| crystal | symmetry | system | method | remark | result | measured |
|---|---|---|---|---|---|---|
| cobalt(II) tellurite | Pnma | - | r2SCAN+U and HSE06 | - | centre of the most intense infrared absorption band 599 cm^-1; infrared intensity I_IR of the strongest IR-active phonon 659 km/mol; sum of IR intensities 3697 km/mol; frequency of the highest polar LO mode 733 cm^-1 | - |
| Zn5Ga2Al2 | Imma | - | DFT-r2SCAN | - | bare Drude plasma energy 7.02 eV; minimum unscreened plasma energy over polarizations 6.59 eV; lowest bulk plasmon energy 13.48 eV; −Re(ε)/Im(ε) at a wavelength of 633 nm 1.3; solar-weighted absorptance of an optically thick sample 15 %; fraction of daylight transmitted by a 10-nm-thick film 8 % | - |
| Sr6In5Al | Cmmm | - | DFT-r2SCAN | - | width of the photon-energy range with hyperbolic dispersion 0.00 eV; average imaginary part of the interband relative permittivity (800–2500 nm) 15 | - |
| tetragonal NbGa3 (001)/rhombohedral KPrS2 (10-14) interface | - | - | r2SCAN+rVV10 | this method failed a lab check: work of separation | separation work 0.77 J m⁻² | - |
| GaSnON | Pca21 | - | r2SCAN+rVV10 | - | average vibrational frequency of the gallium atoms 242 cm^-1; average vibrational frequency of the tin atoms 138 cm^-1; average vibrational frequency of the oxygen atoms 407 cm^-1; average vibrational frequency of the nitrogen atoms 582 cm^-1 | - |
| NaErO2 | C2/c | Na_Er, Wyckoff position 4e at (0, 0.31, 0.25) | r2SCAN with HSE06 band edges | further charges may be stable | number of unpaired spins in the -1 charge state (4f electrons not counted) 1; number of unpaired spins in the -2 charge state (4f electrons not counted) 0.00 | - |
| rocksalt stannous telluride | - | interchange of one Sn atom and one Te atom, charge: 0 | r2SCAN+rVV10 | - | defect formation energy E_form of a closely spaced antisite pair 1.56 eV | - |
| SmPd2Ga2 | I4/mmm | - | DFT-r2SCAN | 4f moments left out | net magnetic moment μ 0.0 μB/atom | - |
| copper gallium ditelluride | I-42d | temperature: 300 | Boltzmann equation in PET-MAD, on a structure that the potential relaxed and DFT didn't | - | mean LTC at 300 K (phonon Boltzmann equation, machine-learned force field) 12.22 W m-1 K-1; lattice thermal conductivity along the most conductive direction at 300 K from the Boltzmann transport equation with a machine-learned potential 12.25 W m-1 K-1; smallest eigenvalue of κ_lat (ML potential, phonon BTE, T = 300 K) 12.14 W m-1 K-1; anisotropy factor κ_lat(max)/κ_lat(min) at T = 300 K from the BTE with MLIP force constants 1.01; MLIP-BTE average κ_lat at 300 K with no isotope scattering 12.49 W m-1 K-1; mean frequency-normalised phonon linewidth at 300 K from MLIP-based Boltzmann transport 1.02 % | thermal conductivity = 8 W/(m K) (polycrystal, 295 K, laser flash with Dulong-Petit heat capacity) |
| Nb2Pd3Se8 | Pbam | Nb_Pd, 4g site at (0.14, 0.28, 0) | r2SCAN with HSE06 band edges | - | E(+/2+) - E_VBM 0.08 eV; E_CBM - E(+/2+) 0.93 eV; E(0/+) - E_VBM 0.91 eV; donor ionization energy (0/+) 0.10 eV | - |
| wurtzite-stannite Cu2MgSiSe4 | - | Va_Si | r2SCAN with HSE06 band edges | further charges may be stable | Franck–Condon shift for hole capture at charge -2 0.11 eV; free-to-bound emission linewidth at 300 K (hole capture in charge state -2) 0.18 eV | - |
| cubic Nb3Sn (110)/cubic V (110) interface | - | - | r2SCAN+rVV10 | - | separation work 4.89 J m⁻²; minimum interfacial distance 2.42 angstrom; V_CPD -1.23 eV | - |